## CdZnSnO4 (Pmma), under uniaxial strain of -1% in the [001] direction
HSE06@PBE results
calculated direct band gap: 2.130 eV

## WMo2S6 (Cm), 2D slab, 1-layer-thick film
HSE12+SOC results
calculated direct band gap: 2.100 eV
hole eff. mass (directional harmonic avg.): 0.396 m₀

## wurtzite AlN (P63mc), +3.38% shear strain between [11-20] and [1-100]
HSE06 results
calculated direct band gap: 5.609 eV
hole eff. mass (directional harmonic avg.): 0.685 m₀
strain-induced change in total energy: 4.932 meV/atom
shearing stress: 4.494 GPa
observed: unstrained AlN (adamantine, P63mc): band gap = 6.2 eV (300 K)

## ordered Cd0.25Zn0.75WO4 (P2)
LDA results
calculated direct band gap: 2.883 eV

## gamma′-GaSe (R-3m), -4.5% biaxial strain in the (0001) plane, other dimensions held
HSEsol results
calculated direct band gap: 2.724 eV
observed: unstrained GaSe (ε, P-6m2): smallest direct gap = 2.03 eV (single crystal, 300 K, from excitonic lineshape fit to absorption edge, E perpendicular to c, optical absorption)

## scheelite lutetium orthoniobate (I41/a), biaxially strained by +1% in the (001) plane
HSE06 results
calculated direct band gap: 5.426 eV

## CsScCdBr6(11-20) (P312), 14.0 Å thick
HSE06 results
calculated direct band gap: 4.142 eV

## ordered Mg0.25Cd0.75S0.5Se0.5 (R3m), 6 GPa
PBEsol results
calculated direct band gap: 0.947 eV

## In2Ga2BAs5 (Cm), +2% [100] uniaxial strain, lateral dimensions fixed
r²SCAN results
calculated direct band gap: 0.274 eV

## CsYRuH6 (F-43m)
PBE0 results
calculated direct band gap: 3.757 eV

## ordered In0.2Ga0.8As (I-4), keeping the InGa4P5 lattice
HISS+SOC results
calculated direct band gap: 2.300 eV
observed: In0.2Ga0.8As (alloy, F-43m): band gap = 1.13 eV (film, 300 K, direct, epitaxial single crystal on (100) GaAs, n = 1e17 to 1e18 cm-3, electroreflectance)

## calcium metatantalate (Imm2)
HSE06 results
calculated direct band gap: 4.124 eV

## C16H22O8 (P-1), 1 GPa
GW (G0W0 from r2SCAN) results
calculated direct band gap: 5.341 eV

## NaInO2 (P63/mmc)
DD-PBE0+SOC results
calculated direct band gap: 4.496 eV
observed: NaInO2 (rhombohedral delafossite, R-3m): band gap = 3.9 eV (powder, diffuse reflectance spectroscopy)

## Li2SnSe3 (Imm2)
LDA results
calculated direct band gap: 1.007 eV

## LiLaNBr (R3m)
r²SCAN results
calculated direct band gap: 2.646 eV

## ordered Mg0.75Cd0.25O (R-3m)
rSCAN results
calculated direct band gap: 3.014 eV

## Li2InScSe3S (P1)
LDA results
calculated direct band gap: 2.297 eV

## ordered Zn2S0.5Se0.5Po (I-42m), under uniaxial strain of +1% in the [110] direction
HSE06 results
calculated direct band gap: 0.932 eV

## K2LiOCl (P4/mmm)
r²SCAN results
calculated direct band gap: 3.100 eV

## Ca2NH (P-3m1)
evGW0@PBEsol results
calculated direct band gap: 2.991 eV

## Ag4Ge2S4TeSe (Cm)
HSE06 results
calculated direct band gap: 1.441 eV

## BeCd3Te4 (I-42m)
HSE06 results
calculated direct band gap: 1.999 eV

## MgMoN2 (P63/mmc), +2% [0001] uniaxial strain, lateral dimensions fixed
vdW-DF-C09 results
calculated direct band gap: 1.728 eV

## YInTeSe (R3m)
HSE06 results
calculated direct band gap: 1.629 eV

## BiSbV2O8 (P2), +1.5% biaxial strain in the (100) plane
HISS+SOC results
calculated direct band gap: 3.882 eV

## rubidium hydrogen sulfide (I4mm), keeping the CsHS lattice
TASK results
calculated direct band gap: 5.416 eV

## ordered Cd0.8Zn0.2Se0.2Te0.8 (Cm)
revM06 results
calculated direct band gap: 2.909 eV

## ordered CsCuS0.5Se0.5 (Amm2)
vdW-DF3-opt1 results
calculated direct band gap: 1.627 eV

## cubic strontium titanium oxide, biaxially strained by -2.4% in the (111) plane
HSE06 results
calculated direct band gap: 3.620 eV
observed: unstrained SrTiO3 (cubic perovskite, Pm-3m): smallest direct gap = 3.75 eV

## ordered LiMg0.5Cd0.5N (R3m)
r²SCAN results
calculated direct band gap: 0.870 eV

## MgZn5S5Se (P3m1), keeping the CdZn5S5Se lattice
CAM-B3LYP results
calculated direct band gap: 5.465 eV